Simulation summary

ordered GaTe0.5Se0.5 (P3m1); PBE0@PBE; computed band gap 1.68 eV; vs measured: GaTe0.5Se0.5 (alloy, monoclinic, C2/m): band gap 1.8 eV (nanostructure, photoluminescence)
Ti4Co3Cu (Pmmm), +4.5% shear strain between [100] and [010]; PBEsol+DMFT; computed band gap 0.00 eV